Simulation summary

Compound	Space group	Method	Remark	Result	expt.
K8TeSe3	Pm-3m	DFT (PBEsol)	-	E$_{form}$ -1.1 eV per atom	-
2H-BaMnO$_3$	P6$_3$/mmc	DFT (PBE)	not the ground state	maximum local spin moment 2.813 Bohr magnetons	ordered moment = 1.31 μB (for Mn, 1.7 K, neutron powder diffraction)
RbTlI$_2$	P4/mmm	r²SCAN+rVV10	-	E$_{form}$ -1.2 eV per atom	-
fluoborite (Mg$_3$(BO$_3$)F$_3$)	-	DD-r²SCANH	-	computed energy gap 10.5 eV	-
SrCuTeF	P4/nmm	hybrid DFT (HSE06)	-	E$_{form}$ -2.1 eV per atom	-
LiCu3O4	C2/m	r²SCAN+rVV10	-	mass per unit volume 5.70 g/cc; energy relative to competing phases 66 meV per atom; cohesion energy 4.17 eV per atom	-
NdMg$_2$Pt$_3$In$_3$	Amm2	the free ion's multiplets	-	theoretical free-ion effective moment per f ion at 300 K 3.7 Bohr magnetons	-
As$_2$Te$_2$IBr	P3m1	r²SCAN+rVV10	-	magnetic moment per atom 0.0 Bohr magnetons per atom	-
CuPt-ordered In$_{0.5}$Ga$_{0.5}$As	-	DFT (PBEsol)	-	incompressibility 60 GPa	-
SnGe8Si	I-4	DFT (r2SCAN)	-	magnetic moment per atom 0.0 Bohr magnetons per atom	-
NiBe2	I4/mmm	DFT (r2SCAN)	-	E$_{form}$ -0.3 eV per atom	-
3C-SiC	F-43m	GLLB-SC	-	computed direct band gap 5.610 eV	smallest direct gap = 6.0 eV (cubic, 300 K)
Li$_2$NaPb	Fm$\bar{3}$m	MACE-MPA-0 (machine-learned potential)	-	cell volume per atom 22 Å³ per atom	-
rocksalt SnAs	-	DFT (r2SCAN)	-	mass per unit volume 6.76 g/cc; cohesion energy 3.09 eV per atom; D(E$_F$) 0.316 per eV per atom	-
CaAl$_2$ThO$_6$	P2$_1$/m	DFT (r2SCAN)	-	E$_{form}$ -3.6 eV per atom	-
LiZnVS$_4$	I$\bar{4}$	r²SCAN+rVV10	-	mass per unit volume 2.76 g/cc; energy relative to competing phases 121 meV per atom; cohesion energy 3.88 eV per atom	-